Simulation summary

With AM05, we obtain for TaCo2Al (space group P4/mmm) (on the lattice of TaRu2Al) a net magnetization of 0.45 μ_B/atom. As measured, unstrained TaCo2Al (L2_1, Fm-3m) has a saturation moment per atom of 0.375 μB. With DFT (r2SCAN), we obtain for Ge3Sn3N8 (space group P-6) a calculated direct gap Eg,dir of 1.175 eV. With DFT (PBEsol), we obtain for wurtzite ZnO (space group P63mc) (+1% uniaxial strain along [0001]) a frequency of the lowest Γ-point optical mode (negative values denote imaginary frequencies) of 94.78 cm^-1, a mean phonon thermal conductivity κph at a temperature of 300 K of 48.20 W m-1 K-1, a κph(300 K) perpendicular to the c axis of 45.81 W m-1 K-1, a c-axis phonon thermal conductivity κph at T = 300 K of 52.97 W m-1 K-1 and an average lattice thermal conductivity of the isotopically pure crystal at 300 K of 53.55 W m-1 K-1. In experiments on unstrained ZnO (P63mc), the thermal conductivity is 60 W/(m K) (ceramic, 298 K, 0.5% porosity) and the thermal conductivity is 54 W/(m K) (single crystal, along c, 300 K). In experiments on unstrained ZnO (wurtzite, P63mc), the thermal conductivity is 60 W/(m K) (in the basal plane). With AM05, we obtain for Ni3CdN (space group Pm-3m) (+2% isotropic strain within the (001) plane) an electronic DOS in a window of about ±0.2 eV centered on the Fermi energy of 0.673 states/eV per atom, a strain-induced change in total energy of 9.055 meV/atom and an average in-plane stress (tensile positive) of 6.373 GPa. With DFT (r2SCAN), we obtain for CoRuP2 (space group Pmn21) a net magnetization of 0.00 μ_B/atom. Calculations on Mg2SnCl6 (space group P-31m) with vdW-DF-cx yield a ρ_calc of 2.74 g/cm³ and an energy relative to competing phases of 42 meV/atom. With DFT (PBEsol), we obtain for a V(O)^0 center (4-fold site) in Na2SiO3 (sodium metasilicate) (space group Cmc21) (supercell size: 36 atoms) a calculated max. energy gap near EF of 3.379 eV and a calculated gap between the highest occupied and lowest unoccupied levels of 3.379 eV. With DFT (r2SCAN), we obtain for TlGaO2 (space group R32) a ρ_calc of 8.13 g/cm³, an energy relative to competing phases of -17 meV/atom and a crystal binding energy relative to isolated atoms of 4.22 eV atom⁻¹. With DFT (r2SCAN), we obtain for SmCo2Be2 (space group C2/m) (remark: 4f moments left out) a net magnetization of 0.00 μ_B/atom. Calculations on Y3Zr4Pd8 (space group I4/mmm) with DFT (r2SCAN) yield a ρ_calc of 8.43 g/cm³, an energy relative to competing phases of 38 meV/atom, a crystal binding energy relative to isolated atoms of 5.29 eV atom⁻¹ and an electronic density of states at the Fermi level N(EF) of 0.55 per eV per atom. Calculations on WC-type NbN (space group P-6m2) (at 3 GPa) with AM05 yield an electronic DOS in a window of about ±0.2 eV centered on the Fermi energy of 0.119 states/eV per atom, a free-carrier plasma energy averaged over all directions of 1.708 eV, an in-plane Drude plasma frequency of 1.823 eV, a ρ0λ averaged over transport directions of 54.87 10⁻¹⁶ Ω m², a basal-plane resistivity scaling figure of merit (ρ0λ) of 49.12 10⁻¹⁶ Ω m² and a ρλ product along [001] of 71.64 10⁻¹⁶ Ω m². Experimentally, NbN (Fm-3m) has a plasma energy of 9.15 eV (film, Drude-Lorentz fit to a published dielectric function) and a plasma energy of 10.6 eV (film, ellipsometry). With DFT (r2SCAN), we obtain for rock-salt tantalum carbide (space group Fm-3m) (+0.8% isotropic strain within the (001) plane) a basal-plane resistivity scaling figure of merit (ρ0λ) of 7.068 10⁻¹⁶ Ω m², a ρλ product along [001] of 7.056 10⁻¹⁶ Ω m², a strain-induced change in total energy of 3.357 meV/atom and an average in-plane stress (tensile positive) of 6.055 GPa. Calculations on HfNiGe (space group F-43m) with PET-OMat-S (machine-learned potential) (remark: without LO-TO splitting) yield a highest phonon wavenumber at q = 0 (without LO–TO splitting) of 237 cm^-1. With PBEsol, for the best-conducting or the mean polarisation, we obtain for CaGeSi (space group I41md) (wavelength: 300, thickness: 10) an energy of the lowest-lying plasmon mode for the most conducting or the mean polarization of 14.14 eV. Calculations on Ru2Rh (space group Cmcm) with DFT (PBE) yield a ΔEf of 0.00 eV atom⁻¹. Calculations on KAs2O3I (space group R3m) with r²SCAN+rVV10 yield a highest zone-centre vibrational wavenumber excluding the longitudinal-optical (LO) shift of 772 cm^-1, a Raman scattering efficiency of the strongest peak in the 120–400 cm⁻¹ range of 112.7 10⁻⁹ per cm and steradian, a Raman efficiency summed over all non-longitudinal modes between 120 and 400 cm⁻¹ of 205.0 10⁻⁹ per cm and steradian and a fraction of the full spectrum's integrated Raman intensity due to the strongest line from 120 to 400 cm⁻¹ of 10 %. Calculations on demicheleite-(Cl) (bismuth sulfochloride) (gap: HSE06, wavelength: 900, thickness: 500) with PBE with spin-orbit coupling, by independent particles and with the shift to HSE06's gap, at 900 nm yield a refractive index n at 900 nm with SOC (below the direct band gap) of 3.04 and a SOC-included birefringence at 900 nm (if the photon energy is less than the direct gap) of 0.297. Calculations on BaPt2 (space group P6/mmm) with DFT (r2SCAN) yield a width of the photon-energy interval showing hyperbolic behaviour of 0.00 eV, a chroma √(a*² + b*²) of 2, a lightness L* of 74, a redness (a*) of 1, a yellowness (b*) of -2 and a smallest principal value of ħω_p of 1.15 eV. With DFT (r2SCAN), we obtain for Mo2IrB6 (space group Cmcm) a ρ_calc of 8.89 g/cm³, an energy relative to competing phases of -12 meV/atom, a crystal binding energy relative to isolated atoms of 6.54 eV atom⁻¹ and an electronic density of states at the Fermi level N(EF) of 0.21 per eV per atom. Calculations on Li2HfTeO6 (space group R3) with DD-r²SCANH with spin-orbit coupling yield a calculated energy band gap of 6.38 eV. When it is measured, the band gap is 3.98 eV (powder). Calculations on Ba2SmBiO6 (space group C2/m) with DFT (PBE) (remark: 4f moments left out) yield a net magnetization of 0.00 μ_B/atom. With DFT (r2SCAN), we obtain for MgPd2Sn (space group P63/mmc) a ΔEf of -0.58 eV atom⁻¹. Calculations on α-tin (space group Fd-3m) (at a pressure of 1 GPa) with PBE+D3(BJ) yield a V/N of 35.0 Å³/atom. Experiment gives Sn (Fd-3m) at ambient pressure a volume of 34.19 Å³/atom (diffraction). Calculations on wurtzite cadmium sulphide (space group P63mc) with optB86b-vdW yield a net magnetization of 0.00 μ_B/atom. Calculations on RaAc2Te3S3 (space group Pmmn) with r²SCAN+rVV10 yield a V/N of 30.4 Å³/atom. Calculations on NaLiY2F8 (space group Cmcm) with r²SCAN+rVV10 yield a net magnetization of 0.00 μ_B/atom. With hybrid DFT (HSE06), we obtain for FePO4 (ferric phosphate) (space group C2) a calculated Eg^dir of 4.28 eV. Calculations on TcPtB (space group R-3m) with DFT (PBEsol) yield a ρ_calc of 14.26 g/cm³ and an electronic density of states at the Fermi level N(EF) of 0.82 per eV per atom. Calculations on KNaGdTaO5 (space group P4/nmm) with DFT (r2SCAN) yield a ρ_calc of 6.05 g/cm³ and a crystal binding energy relative to isolated atoms of 6.09 eV atom⁻¹. Calculations on Na2ZnGeO4 (space group Pc) with DFT (r2SCAN) yield a ρ_calc of 3.89 g/cm³, an energy relative to competing phases of -20 meV/atom and a crystal binding energy relative to isolated atoms of 4.25 eV atom⁻¹. Calculations on Sr4MgRe2O12 (space group R-3m) with hybrid DFT (HSE06) yield a calculated energy band gap of 3.20 eV. Calculations on ordered Si0.5Ge0.375Sn0.125 (space group P3m1) with DFT (r2SCAN) yield an electronic DOS in a window of about ±0.4 eV centered on the Fermi energy of 0.074 states/eV per atom.